B1 NaBr / DFT (PBE) / mean linear thermal expansivity at 300 K: 43.68 ppm/K / thermodynamic Grüneisen parameter γth at 300 K: 1.743 / Cp (300 K): 52.08 J/(mol K) / entropy at 298.15 K: 88.96 J/(mol K) [measured: linear thermal expansion coefficient 42.3 10⁻⁶/K (293 K), Grüneisen parameter 1.56 (298.15 K, thermodynamic), heat capacity 51.38 J/(mol K) (298 K), standard entropy 86.82 J/(mol K) (single crystal, 298.15 K, low-temperature calorimetry)]
LiMg7 [P-6m2] / DFT (PBEsol) / mean linear thermal expansivity at 300 K: 23.78 ppm/K / thermodynamic Grüneisen parameter γth at 300 K: 1.405 / Cp (300 K): 194.00 J/(mol K) / entropy at 298.15 K: 243.92 J/(mol K)
ordered Ba0.25Sr0.75F2 [Pm-3m, no. 221] / PET-OMAD-S (machine-learned potential) / mean linear thermal expansivity at 300 K: 19.37 ppm/K / thermodynamic Grüneisen parameter γth at 300 K: 1.730 / Cp (300 K): 70.80 J/(mol K) / entropy at 298.15 K: 87.27 J/(mol K)
zinc-blende BeSe / DFT (PBEsol) / mean linear thermal expansivity at 300 K: 6.803 ppm/K / thermodynamic Grüneisen parameter γth at 300 K: 0.841 / Cp (300 K): 39.56 J/(mol K) / entropy at 298.15 K: 43.20 J/(mol K)
zinc-blende Sn0.5Ge0.5 / PET-OMAD-S (machine-learned potential) / mean linear thermal expansivity at 300 K: 6.807 ppm/K / thermodynamic Grüneisen parameter γth at 300 K: 0.725 / Cp (300 K): 23.87 J/(mol K) / entropy at 298.15 K: 39.54 J/(mol K)
gamma-TiAl [P4/mmm, no. 123] / PET-OMAD-S (machine-learned potential) / mean linear thermal expansivity at 300 K: 9.961 ppm/K / thermodynamic Grüneisen parameter γth at 300 K: 1.366 / Cp (300 K): 45.14 J/(mol K) / entropy at 298.15 K: 48.58 J/(mol K) [measured: TiAl (δ): standard entropy 52.3 J/(mol K) (298 K); TiAl (γ, P4/mmm): linear thermal expansion coefficient 11 10⁻⁶/K (polycrystal, 300 K)]
rock-salt NaCl [Fm-3m] / DFT (PBEsol) / mean linear thermal expansivity at 300 K: 37.99 ppm/K / thermodynamic Grüneisen parameter γth at 300 K: 1.645 / Cp (300 K): 50.52 J/(mol K) / entropy at 298.15 K: 71.86 J/(mol K) [measured: linear thermal expansion coefficient 40 10⁻⁶/K (halite, 273 to 373 K), Grüneisen parameter 1.57 (high-temperature limit, thermal expansion data), heat capacity 50.5 J/(mol K) (298.15 K, evaluated compilation), standard entropy 72.13 J/(mol K) (halite, 298 K)]
zinc-blende AlP [F-43m] / DFT (PBE) / mean linear thermal expansivity at 300 K: 3.610 ppm/K / thermodynamic Grüneisen parameter γth at 300 K: 0.542 / Cp (300 K): 41.52 J/(mol K) / entropy at 298.15 K: 42.24 J/(mol K) [measured: linear thermal expansion coefficient 4.5 10⁻⁶/K (300 K), heat capacity 10 cal/(mol K) (298 K), standard entropy 11.3 cal/(mol K) (298 K)]
Nb-Mo compound Nb3Mo [Fm-3m, no. 225] / PET-OMAD-S (machine-learned potential) / mean linear thermal expansivity at 300 K: 7.034 ppm/K / thermodynamic Grüneisen parameter γth at 300 K: 1.551 / Cp (300 K): 95.84 J/(mol K) / entropy at 298.15 K: 135.00 J/(mol K)
zinc-blende ZnSe / DFT-LDA / mean linear thermal expansivity at 300 K: 6.305 ppm/K / thermodynamic Grüneisen parameter γth at 300 K: 0.758 / Cp (300 K): 47.28 J/(mol K) / entropy at 298.15 K: 70.80 J/(mol K) [measured: linear thermal expansion coefficient 7.2 10⁻⁶/K (sphalerite), Grüneisen parameter 0 (zincblende, low-temperature limit, from thermal expansion), heat capacity 49 J/(mol K) (polycrystal, CVD), standard entropy 16.8 cal/(mol K) (298 K)]
ordered Ba0.5Sr1.5NBr [Pm, no. 6] / PET-OMAD-S (machine-learned potential) / mean linear thermal expansivity at 300 K: 19.70 ppm/K / thermodynamic Grüneisen parameter γth at 300 K: 1.668 / Cp (300 K): 97.16 J/(mol K) / entropy at 298.15 K: 151.44 J/(mol K)
Tc [Fm-3m] / DFT-LDA / mean linear thermal expansivity at 300 K: 7.750 ppm/K / thermodynamic Grüneisen parameter γth at 300 K: 2.687 / Cp (300 K): 25.03 J/(mol K) / entropy at 298.15 K: 34.65 J/(mol K) [measured: Tc (P63/mmc): heat capacity 24.27 J/(mol K) (298 K); Tc (hcp, P63/mmc): linear thermal expansion coefficient 8.06 10⁻⁶/K]
ordered KMgSb0.5P0.5 [Imma, no. 74] / PET-OMAD-S (machine-learned potential) / mean linear thermal expansivity at 300 K: 23.77 ppm/K / thermodynamic Grüneisen parameter γth at 300 K: 1.219 / Cp (300 K): 72.51 J/(mol K) / entropy at 298.15 K: 108.24 J/(mol K)
rock-salt BaO [Fm-3m] / DFT (PBE) / mean linear thermal expansivity at 300 K: 18.48 ppm/K / thermodynamic Grüneisen parameter γth at 300 K: 2.132 / Cp (300 K): 48.88 J/(mol K) / entropy at 298.15 K: 74.94 J/(mol K) [measured: linear thermal expansion coefficient 12.8 10⁻⁶/K (NaCl type, mean coefficient on heating, labelled alpha-1000), Grüneisen parameter 1.631 (rock salt, 298 K), heat capacity 47.5 J/(mol K) (298.15 K), standard entropy 70.43 J/(mol K)]
Sc-Pt-Au compound Sc3Pt2Au [P-3m1, no. 164] / DFT (PBEsol) / mean linear thermal expansivity at 300 K: 13.60 ppm/K / thermodynamic Grüneisen parameter γth at 300 K: 2.493 / Cp (300 K): 150.66 J/(mol K) / entropy at 298.15 K: 265.68 J/(mol K)
rock-salt ScAs / DFT (PBEsol) / mean linear thermal expansivity at 300 K: 10.36 ppm/K / thermodynamic Grüneisen parameter γth at 300 K: 1.486 / Cp (300 K): 47.22 J/(mol K) / entropy at 298.15 K: 59.34 J/(mol K)
niobium vanadium iron antimonide (Nb3VFe4Sb4) [P-43m, no. 215] / DFT (PBEsol) / mean linear thermal expansivity at 300 K: 6.815 ppm/K / thermodynamic Grüneisen parameter γth at 300 K: 1.643 / Cp (300 K): 276.0 J/(mol K) / entropy at 298.15 K: 331.4 J/(mol K) / birefringence Δn (ne − no): 0.000
lithium yttrium sulfide (LiYS2) [R-3m, no. 166] / PET-OMAD-S (machine-learned potential) / mean linear thermal expansivity at 300 K: 22.45 ppm/K / thermodynamic Grüneisen parameter γth at 300 K: 1.731 / Cp (300 K): 95.08 J/(mol K) / entropy at 298.15 K: 114.88 J/(mol K)
ordered Hf0.5Ti0.5B2 [Pmmm, no. 47] / DFT (PBEsol) / mean linear thermal expansivity at 300 K: 4.761 ppm/K / thermodynamic Grüneisen parameter γth at 300 K: 1.334 / Cp (300 K): 46.41 J/(mol K) / entropy at 298.15 K: 34.92 J/(mol K)
bcc Na, body-centred cubic before optimization / DFT-LDA (remark: doubtful) / mean linear thermal expansivity at 300 K: 56.76 ppm/K / thermodynamic Grüneisen parameter γth at 300 K: 1.254 / Cp (300 K): 26.42 J/(mol K) / entropy at 298.15 K: 48.26 J/(mol K) [measured: linear thermal expansion coefficient 70 10⁻⁶/K (bcc, 298 K), Grüneisen parameter 1.2 (bcc), heat capacity 28.1 J/(mol K) (bcc, 298 K), standard entropy 12.2 cal/(mol K) (298 K, heat capacity integration)]
rock-salt HfC [Fm-3m, no. 225] / DFT (PBEsol) / mean linear thermal expansivity at 300 K: 5.272 ppm/K / thermodynamic Grüneisen parameter γth at 300 K: 1.578 / Cp (300 K): 37.92 J/(mol K) / entropy at 298.15 K: 39.16 J/(mol K) [measured: linear thermal expansion coefficient 6.59 10⁻⁶/K (298 to 885 K), heat capacity 34.2 J/(mol K) (293 K), standard entropy 41.21 J/(mol K) (298 K)]
Ag4BrCl3 [Pm-3m] / DFT (PBEsol) / mean linear thermal expansivity at 300 K: 28.60 ppm/K / thermodynamic Grüneisen parameter γth at 300 K: 2.464 / Cp (300 K): 207.84 J/(mol K) / entropy at 298.15 K: 391.92 J/(mol K)
Mg-Ag-Au compound Mg4AgAu3 [Im-3m, no. 229] / PET-OMAD-S (machine-learned potential) / mean linear thermal expansivity at 300 K: 21.36 ppm/K / thermodynamic Grüneisen parameter γth at 300 K: 2.293 / Cp (300 K): 197.20 J/(mol K) / entropy at 298.15 K: 315.28 J/(mol K)
rock-salt KCl [Fm-3m] / DFT (PBEsol) / mean linear thermal expansivity at 300 K: 36.74 ppm/K / thermodynamic Grüneisen parameter γth at 300 K: 1.579 / Cp (300 K): 51.06 J/(mol K) / entropy at 298.15 K: 82.42 J/(mol K) [measured: linear thermal expansion coefficient 37 10⁻⁶/K (rocksalt, 293 K), Grüneisen parameter 1.6 (298.15 K, thermodynamic), heat capacity 51.3 J/(mol K) (298 K), standard entropy 82.68 J/(mol K) (298 K)]
B1 PbTe / DFT-LDA / mean linear thermal expansivity at 300 K: 16.43 ppm/K / thermodynamic Grüneisen parameter γth at 300 K: 1.984 / Cp (300 K): 50.76 J/(mol K) / entropy at 298.15 K: 106.44 J/(mol K) [measured: linear thermal expansion coefficient 19.8 10⁻⁶/K (298 K), Grüneisen parameter 2.03 (rocksalt, X-ray diffraction), heat capacity 50.6 J/(mol K) (cubic, 298 K), standard entropy 110 J/(mol K) (altaite, 298.15 K)]
La4PTe3 [Pm-3m] / DFT (PBEsol) / mean linear thermal expansivity at 300 K: 12.14 ppm/K / thermodynamic Grüneisen parameter γth at 300 K: 1.843 / Cp (300 K): 200.88 J/(mol K) / entropy at 298.15 K: 339.60 J/(mol K)
rock-salt AgBr [Fm-3m, no. 225] / DFT (PBEsol) / mean linear thermal expansivity at 300 K: 28.15 ppm/K / thermodynamic Grüneisen parameter γth at 300 K: 2.481 / Cp (300 K): 52.30 J/(mol K) / entropy at 298.15 K: 103.56 J/(mol K) [measured: linear thermal expansion coefficient 33.8 10⁻⁶/K (single crystal, 300 K), Grüneisen parameter 2.1 (from thermal expansion, compressibility and heat capacity), heat capacity 50.6 J/(mol K), standard entropy 107 J/(mol K) (cubic, 298 K)]
antifluorite K2S / DFT-LDA / mean linear thermal expansivity at 300 K: 22.70 ppm/K / thermodynamic Grüneisen parameter γth at 300 K: 1.255 / Cp (300 K): 73.89 J/(mol K) / entropy at 298.15 K: 114.15 J/(mol K) [measured: heat capacity 18.193 cal/(mol K) (298 K)]
Mg-Cd compound Mg5Cd [P-62m, no. 189] / DFT (PBEsol) / mean linear thermal expansivity at 300 K: 24.24 ppm/K / thermodynamic Grüneisen parameter γth at 300 K: 1.651 / Cp (300 K): 148.20 J/(mol K) / entropy at 298.15 K: 206.52 J/(mol K)
B1 SrO / PET-OMAD-S (machine-learned potential) / mean linear thermal expansivity at 300 K: 12.75 ppm/K / thermodynamic Grüneisen parameter γth at 300 K: 1.512 / Cp (300 K): 46.00 J/(mol K) / entropy at 298.15 K: 56.62 J/(mol K) [measured: linear thermal expansion coefficient 13.72 10⁻⁶/K (rock salt, 293 to 593 K, X-ray diffraction), Grüneisen parameter 1.74, heat capacity 45.41 J/(mol K) (298.15 K), standard entropy 54.4 J/(mol K) (298 K)]
zircon LuVO4 / DFT (PBEsol) / mean linear thermal expansivity at 300 K: 3.851 ppm/K / thermodynamic Grüneisen parameter γth at 300 K: 0.692 / Cp (300 K): 112.20 J/(mol K) / entropy at 298.15 K: 122.34 J/(mol K) [measured: linear thermal expansion coefficient 6.34 10⁻⁶/K (zircon, 298 to 1273 K, average over axes, high-temperature XRD)]
VW [Pm-3m] / DFT (PBEsol) / mean linear thermal expansivity at 300 K: 5.787 ppm/K / thermodynamic Grüneisen parameter γth at 300 K: 1.683 / Cp (300 K): 47.10 J/(mol K) / entropy at 298.15 K: 57.38 J/(mol K)